DFT results

At the DFT (PBEsol) level, rhombohedral B₂CS in R3m, rhombohedral shows a lowest zone-center optical phonon frequency (negative if imaginary) of 276.4 cm-1.
According to r2SCAN meta-GGA, NaCaSb in Pnma has an average volume per atom of 31.5 Å3/atom.
According to r2SCAN meta-GGA, filled skutterudite Os₄LaSb₁₂ has a calculated band-gap energy of 0.00 eV. In experiments on it, the band gap is 0 eV (a metal, no gap).
At the DFT (PBEsol) level, a nanosheet of aluminum antimonide (uniaxial strain of +0.75% in the sheet plane, transverse to the shortest primitive vector) shows a WF of 4.19 eV.
According to r2SCAN meta-GGA, tetragonal Ni₂NdGeSi in I4mm, tetragonal has a ρ of 7.47 g/cm³, a decomposition energy ΔE_d (compound minus competing phases) of -2 meV atom⁻¹ and a N(E_F) of 0.63 per eV per atom.
At the HSE06 hybrid DFT level, triclinic TaThYO₆ in P1, triclinic shows a formation energy per atom of -3.45 eV atom⁻¹.
At the DFT (PBEsol) level, tetragonal Zn₂CsSb₂ in I4/mmm, tetragonal shows a ρ_ph(300 K) along the most conductive axis of 27.68 uOhm cm, a maximum-to-minimum directional resistivity ratio of 58.31, a Ziman resistivity ρ_e-ph at T = 77 K of 9.57 uOhm cm, a temperature coefficient of resistivity (TCR) due to electron-phonon scattering at 300 K of 0.339 % per K, a Drude relaxation time at 300 K of 7.8 fs and an unscreened plasma energy ħω_p calculated with the PBEsol functional of 3.91 eV.
According to r2SCAN meta-GGA, monoclinic TaCuS₃ in Cm, monoclinic (spin polarization neglected) has a ρ of 5.54 g/cm³ and an E_coh of 5.04 eV atom⁻¹.
According to rev-vdW-DF2, a nanosheet of monoclinic Ge₂SSe in P2₁/m, monoclinic (1 ML) has a calculated lowest direct bandgap of 1.384 eV. In experiments on bulk Ge2SSe (alloy, Pnma), the smallest direct gap is 1.38 eV (polarised absorption and photoreflectance).
According to HSE06 hybrid DFT, NaLiPb2Te3 in R3m has a calculated band-gap energy of 1.88 eV.
According to VASP (PBEsol with hybrid band edges), WSe2, doped with 10^19 cm⁻³ Nb, grown at 740 °C with anion share 0.7 has a log10 of the p-type carrier density in 1/cm³ of 18.17, a thermal ionisation energy of the acceptor of 0.139 eV, a decimal logarithm of the solubility in atoms per cubic centimetre of 20.51 and a supersaturation in energy terms of -0.687 eV.
At the r2SCAN+rVV10, fully quasi-harmonic level, trigonal AuLu₂KO₄ in P-3m1, trigonal shows a r2SCAN full-QHA average linear CTE at 300 K of 8.3 10⁻⁶/K.
At the r2SCAN+rVV10 level, monoclinic Sc₂SrSe₄ in P2/m, monoclinic shows a ρ of 4.36 g/cm³, a decomposition energy ΔE_d (compound minus competing phases) of 44 meV atom⁻¹ and an E_coh of 5.10 eV atom⁻¹.
At the DFT (PBEsol) level, rhombohedral GaScN₂ in R-3m, rhombohedral shows a lowest zone-center optical phonon frequency (negative if imaginary) of 134.7 cm-1, an average κ_L at 300 K of 10.52 W/m-K, a basal-plane (⊥ c) lattice thermal conductivity at T = 300 K of 11.27 W/m-K, a phonon thermal conductivity along the c-axis at 300 K of 9.018 W/m-K and an average lattice thermal conductivity of the isotopically pure crystal at 300 K of 10.57 W/m-K.
At the r2SCAN meta-GGA level, Nd3Cu4Ge4 in Immm shows a formation energy per atom of -0.66 eV atom⁻¹.
At the r2SCAN meta-GGA level, orthorhombic MoTe₂O₇ in Pmn2₁, orthorhombic shows an electronic contribution to the dielectric constant of 4.37.
At the a learned potential, harmonic, on a structure that the potential relaxed and DFT didn't level, monoclinic Zr₂Hf in C2/m, monoclinic shows a frequency of the softest zone-centre optic mode with a machine-learning interatomic potential (negative when imaginary) of 65 cm-1, a MLIP highest zone-center phonon frequency without the non-analytical correction of 202 cm-1, a lowest cell-doubling zone-boundary phonon frequency (MLIP, imaginary modes shown as negative) of 35 cm-1, a largest imaginary phonon frequency from a machine-learning potential (given as negative, 0 if none) of 0 cm-1, a MLIP maximum phonon frequency of 212 cm-1 and an average vibrational frequency calculated with a machine-learned force field of 130 cm-1.
At the r2SCAN meta-GGA level, tetragonal Pd₃RuMn₄ in I4/mmm, tetragonal shows a calculated band-gap energy of 0.00 eV.
According to r2SCAN meta-GGA, B1 scandium phosphide (under 16 GPa) has an electron-phonon interaction constant lambda of 0.101 and an electron mean free path at 300 K of 42.73 nm.
At the r2SCAN meta-GGA level, UZrB24 in R-3m shows an average volume per atom of 7.9 Å3/atom.
According to r2SCAN+rVV10, monoclinic CoLi₃Br₂Cl₃ in C2/m, monoclinic has a ρ of 3.30 g/cm³ and an E_coh of 3.46 eV atom⁻¹.
According to r2SCAN meta-GGA, hexagonal Al₃ZnCu₅ in P-62m, hexagonal has a formation energy per atom of -0.16 eV atom⁻¹.
At the HSEsol level, rhombohedral CuK₅Sb₂ in R-3m, rhombohedral shows a formation energy per atom of -0.43 eV atom⁻¹.
According to r2SCAN+rVV10, orthorhombic SnPbSe₂ in Pmn2₁, orthorhombic has a ρ of 7.18 g/cm³, a decomposition energy ΔE_d (compound minus competing phases) of 20 meV atom⁻¹ and an E_coh of 3.55 eV atom⁻¹.
According to r2SCAN meta-GGA, orthorhombic GaIn₂Te₂Se in Immm, orthorhombic has a first-shell Se bond distance (max.) of 3.054 angstrom.
According to r2SCAN+D4, triclinic SeOCl₂ in P-1, triclinic has an average volume per atom of 25.4 Å3/atom.
According to GW (G0W0 from r2SCAN), rhombohedral BeLiP in R-3m, rhombohedral has a calculated band-gap energy of 2.13 eV.
According to r2SCAN meta-GGA, triclinic Mn₃O₅ in P-1, triclinic has a total magnetic moment per atom of 0.12 μB/atom.
According to PET-OMat-S (machine-learned potential), hexagonal close-packed yttrium (+0.5% (0001) biaxial strain) has a lowest zone-center optical phonon frequency (negative if imaginary) of 78.76 cm-1.
At the DFT (PBEsol) level, tetragonal HgAg₂GeS₄ in I-4, tetragonal shows a m_h* (harmonic average over directions) of 0.167 m₀.
According to r2SCAN+rVV10, AcOI in P4/nmm has a total magnetic moment per atom of 0.00 μB/atom.
According to DFT (PBEsol), rhombohedral Zr₃CS₂ in R-3m, rhombohedral has an average volume per atom of 15.7 Å3/atom.